BaPbGe (Pnma) by DFT (r2SCAN) -> net magnetic moment 0.00 μB per atom
Ac₂NpPuN₆ (P2₁/c) by DFT (r2SCAN) -> net magnetic moment 0.10 μB per atom
Sr2Sc3Bi4 (P21/c) by r2SCAN+rVV10 -> net magnetic moment 0.11 μB per atom
TiCoNi₂ (I4/mmm) by DFT (r2SCAN) -> net magnetic moment 0.39 μB per atom
Mg₂Al₂FeS₆ (C2/m) by DFT (r2SCAN) -> net magnetic moment 0.36 μB per atom
ReCo₃ (P6₃/mmc) by DFT (r2SCAN) -> net magnetic moment 0.66 μB per atom
Mn2PdCuN (P4/mmm) by DFT (r2SCAN) -> net magnetic moment 0.00 μB per atom
BaSn₃S₄ (Pm) by r2SCAN+rVV10 -> net magnetic moment 0.00 μB per atom
MnFe₈Ni₃ (Pmmm), at p = 7.5 GPa by DFT-PBEsol -> net magnetic moment 2.03 μB per atom
Sc₃P₂ (Pnma) by DFT (r2SCAN) -> net magnetic moment 0.00 μB per atom
Ba2LaCu2NbO8 (I4/mcm) by r2SCAN+U -> net magnetic moment 0.00 μB per atom
MnFe2Pt (I4/mmm) by OFR2 (remark: not the ground state) -> net magnetic moment 2.24 μB per atom
CrWN2 (R3m), (11-20) surface, 7.1 Å film by vdW-DF-cx (remark: not the ground state) -> net magnetic moment 0.73 μB per atom
Ni15Al4Ge (P4/mmm) by DFT (r2SCAN) -> net magnetic moment 0.20 μB per atom
Y2MnCrO6 (P21/c) by DFT (r2SCAN) -> net magnetic moment 0.00 μB per atom
VRhIrPt (Pmmm) by DFT (r2SCAN) -> net magnetic moment 0.14 μB per atom
RuPO₄ (Cmcm) by DFT (r2SCAN) -> net magnetic moment 0.00 μB per atom
Al₄As₂Se₃ (Pc) by r2SCAN+rVV10 -> net magnetic moment 0.00 μB per atom
AlSb (Pm-3n) by r2SCAN+rVV10 -> net magnetic moment 0.00 μB per atom
ZrNiGe₂ (P4/nmm) by DFT (r2SCAN) (remark: the magnetic order is undecided) -> net magnetic moment 0.15 μB per atom
MoFe14Si (Cmmm) by DFT (r2SCAN) -> net magnetic moment 2.15 μB per atom
VFe₁₄Ge (Cmmm) by DFT (r2SCAN) -> net magnetic moment 2.12 μB per atom
NiTi₃S₆ (P-31c) by DFT (r2SCAN) -> net magnetic moment 0.03 μB per atom
ordered Sr₀.₂Ca₀.₈O (R-3m) by r2SCAN+rVV10 -> net magnetic moment 0.00 μB per atom
BiGa₂Se₄ (P4/nnc) by HSE06+D3 -> net magnetic moment 0.00 μB per atom
Y₇BCl₁₂ (R-3) by r2SCAN+rVV10 -> net magnetic moment 0.10 μB per atom
MnCo₂Se₆ (C2/m), ultrathin sheet, 2-layer-thick film by MS-B86bl -> net magnetic moment 0.30 μB per atom
Mn₂IrSi (F-43m) by DFT (r2SCAN) -> net magnetic moment 0.00 μB per atom
Cs₂K₂ZnAl₃Si₄ (Cmm2) by DFT (r2SCAN) -> net magnetic moment 0.00 μB per atom
MnNiPtAl (I-4m2) by DFT (r2SCAN) -> net magnetic moment 1.15 μB per atom
Na₃Au₂Pb (Fmm2) by DFT (r2SCAN) -> net magnetic moment 0.00 μB per atom
Heusler Co₂TiAl by DFT (r2SCAN) -> net magnetic moment 0.00 μB per atom [expt.: saturation moment per atom 0.185 μB]